DFT results

With DFT-r2SCAN, we obtain for tetragonal AgEu2Ga7 (P-4m2, #115) a number of 5d electrons per europium atom in filled states of 1.7, a centre of gravity of the occupied Eu 5d states with respect to the Fermi energy of -3.16 eV, a number of 4f electrons per europium atom in filled states of 6.8, a centre of gravity of the occupied Eu 4f states with respect to the Fermi energy of -0.37 eV, a number of 4d electrons per silver atom in filled states of 9.7 and a centre of gravity of the occupied Ag 4d states with respect to the Fermi energy of -5.33 eV.

Calculations on tetragonal InRh5Si2Sr2 (P4/mbm, #127) with DFT-r2SCAN yield a theoretical bandgap energy of 0.00 eV.

With DFT-r2SCAN, we obtain for rhombohedral DyP2Sc (R-3m, #166) an energy liberated by reaction with solid Al of 0.02 eV per Al atom and a first-step mass gain due to Al uptake of 40.1 %.

Calculations on the (10-11) surface of Sr4In2Ga (R-3m) (14.3 Å film) with PET-MAD-S 1.6 (machine-learned potential) yield a specific surface energy of 0.69 J m⁻².

With DFT-r2SCAN, we obtain for monoclinic Mg3O8Ta2 (C2/c, #15) a vibrational free energy at 50 K of 73 meV per atom, a vibrational free energy at 100 K of 71 meV per atom, a vibrational free energy at 200 K of 63 meV per atom, a vibrational free energy at 298 K of 48 meV per atom, a vibrational free energy at 600 K of -33 meV per atom and a vibrational free energy at 1000 K of -195 meV per atom.

Calculations on CrTi3Te6 (R-3) with DFT-HSE06 yield a theoretical bandgap energy of 0.00 eV.

Calculations on rhombohedral dimolybdenum nitride (R-3m, #166) with DFT-r2SCAN yield an interband ε2 at 0.5 eV of 12, an interband ε2 at 0.75 eV of 16, an interband ε2 at 1 eV of 28, an interband ε2 at 1.25 eV of 34, an interband ε2 at 1.5 eV of 35 and an interband ε2 at 2 eV of 22.

With DFT-r2SCAN, we obtain for the 99Ru Mössbauer resonance in tetragonal Ru4TaY3 (P4/mmm, #123) a ⟨δ⟩ relative to Ru metal of -0.14 mm/s.

Calculations on beta-InSe (P63/mmc) (start: HSE06) with GW (G0W0 from HSE06) yield a theoretical bandgap energy of 1.23 eV. When it is measured, the band gap is 1.28 eV.

With DFT-HSE06, we obtain for Sr3PdIrO6 (C2/c) a theoretical bandgap energy of 1.58 eV.

With DFT-r2SCAN, we obtain for tetragonal Ni4Sb3Sr2Zn (P-4m2, #115) a volume per atom of 19.7 A^3/atom.

With DFT-r2SCAN, we obtain for tetragonal MoO5S (P4/n, #85) a bulk elastic modulus of 95 GPa.

With r²SCAN+rVV10 with HSE06 band edges, we obtain for Cmcm TiSi2(001) on I41/amd ScVO4(101) (remark: this method failed a lab check: a barrier's change between two metals on one substrate) an electron injection barrier of 0.28 eV and a hole injection barrier of 3.86 eV.

With DFT-r2SCAN, we obtain for a (11-20)-oriented rhombohedral CoIr2Ru2 surface (R3m, #160) (6.7 Å film) (remark: doubtful) a total magnetic moment per atom of 0.44 Bohr magnetons per atom.

Calculations on tetragonal As4Ba4Zr (P42/nmc, #137) with r²SCAN+rVV10 yield an rms displacement of Ba along c at 298 K of 0.133 Å, an rms displacement of Ba perpendicular to c at 298 K of 0.121 Å, an rms displacement of Zr along c at 298 K of 0.095 Å, an rms displacement of Zr perpendicular to c at 298 K of 0.099 Å, an rms displacement of As along c at 298 K of 0.133 Å and an rms displacement of As perpendicular to c at 298 K of 0.116 Å.

With r²SCAN and r²SCAN+rVV10, we obtain for C8H4O4Sn (C2) (remark: signs depend on the cell's orientation) a linear electro-optic coefficient r22 of -0.50 pm/V and a linear electro-optic coefficient r63 of -0.44 pm/V.

With DFT-HSE06, we obtain for monoclinic BiO2Sr2Te3Y (Cm, #8) (+1.2% biaxial strain in the (001) plane) a theoretical bandgap energy of 2.48 eV.

Calculations on orthorhombic Ca4N2S (Cmcm, #63) (at 600 K) with DFT-r2SCAN yield a phonon thermal conductivity along the a axis of 2.7 W/m·K, a lattice thermal conductivity along [010] of 1.9 W/m·K and a lattice thermal conductivity κl in the c direction of 2.0 W/m·K.

With r²SCAN with HSE06 band edges, we obtain for Cl on the O site (ClO) in tetragonal BaMo4O16P2 (I-42m, #121) (site 8i at 0.14 0.14 0.22, in the growth that favours it most) (remark: further charges may be stable) a charge-state +1 formation energy (EF at the VB maximum) of 0.36 eV, a charge-state 0 formation energy (EF at the VB maximum) of 1.55 eV and a charge-state -1 formation energy (EF at the VB maximum) of 3.72 eV.

With GW (G0W0 from HSE06), we obtain for YAl3C3 (P63/mmc) a theoretical Eg^dir of 1.842 eV.

With DFT-HSE06, we obtain for migration of the Hf interstitial in cubic boron nitride (F-43m, #216) (zinc-blende, charge state +4) a 3D migration barrier of 4.28 eV.

Calculations on hexagonal B4CaSc (P6/mmm, #191) with DFT-r2SCAN yield a NN B–B separation of 1.84 Å, a nearest-neighbour bond length d(Sc–B) of 2.52 Å and a nearest-neighbour bond length d(Ca–B) of 2.76 Å.

Calculations on Fm-3m YN(100) with a F-43m BAs(100) overlayer, fit 2 with r²SCAN+rVV10 yield a work of separation per unit area of 2.09 J m⁻², a minimum interfacial distance of 1.42 Å and an interfacial dipole shift of 2.04 eV.

Calculations on Li3VO4·6H2O (R3) with DFT-r2SCAN yield a centroid of the Li-projected phonon DOS of 393 cm-1, a centroid of the V-projected phonon DOS of 411 cm-1, a centroid of the O-projected phonon DOS of 404 cm-1 and a centroid of the H-projected phonon DOS of 1672 cm-1.

Calculations on orthorhombic Fe3Ni4Pd (Pmma, #51) with DFT-r2SCAN yield a zz component of the Pd electric-field-gradient tensor in its principal axis system of -2.75 ×10²¹ V/m², a Pd quadrupolar asymmetry parameter ηQ of 0.47, a magnitude of the Pd quadrupole coupling constant of 43.9 MHz and a highest-frequency Pd NQR line of 12.7 MHz.

Calculations on monoclinic Br6Ge2Pb (C2/m, #12) with rVV10 yield an E_f of -0.97 eV/atom.

With HSE06+D3(BJ), we obtain for a two-dimensional crystal of monoclinic NbPdTe2 (P21/c, #14) (1 layer) (remark: doubtful: it includes the strain energy of another functional's geometry) an E_f of -0.33 eV/atom.

Calculations on rhombohedral tribarium tungstate (R-3, #148) with DFT-r2SCAN yield a C11 of 129 GPa, a C12 of 66.3 GPa, a C13 of 71.5 GPa, a C33 of 115 GPa, a C44 of 17.2 GPa and a C14 of -1.6 GPa.

With r²SCAN+rVV10, we obtain for orthorhombic AuBaGdSe3 (Cmcm, #63) a mean-field ordering temperature of 2.0 K and a Curie-Weiss temperature θCW of -2.3 K.

Calculations on tetragonal InMg7Sn2 (I4/mmm, #139) with DFT-r2SCAN yield a Drude plasma frequency of 3.42 eV, a Fermi velocity vF (rms) of 7.74 ×10⁵ m/s, a ρ0λ product of 34.2 ×10⁻¹⁶ Ω m², a lowest plasma frequency ωp of 2.31 eV, a max. plasma freq. of 3.85 eV and a figure of merit ρλ along the optimal transport axis of 27.5 ×10⁻¹⁶ Ω m².

Calculations on BaCuP2O7 (P-1) with r²SCAN+U yield a mean-field ordering temperature of 31 K, a Curie-Weiss temperature θCW of -30 K, an energy span of the magnon dispersion of 16 meV, a maximum magnon velocity of 13 km/s and a minimum spin-wave velocity of 0.82 km/s.

With DFT-r2SCAN, we obtain for KCuTiSe2S (P21/m) a zz component of the K electric-field-gradient tensor in its principal axis system of -1.33 ×10²¹ V/m², a K quadrupolar asymmetry parameter ηQ of 0.30, a magnitude of the K quadrupole coupling constant of 1.94 MHz, a highest-frequency K NQR line of 0.986 MHz, a zz component of the Cu electric-field-gradient tensor in its principal axis system of 1.35 ×10²¹ V/m² and a Cu quadrupolar asymmetry parameter ηQ of 0.25.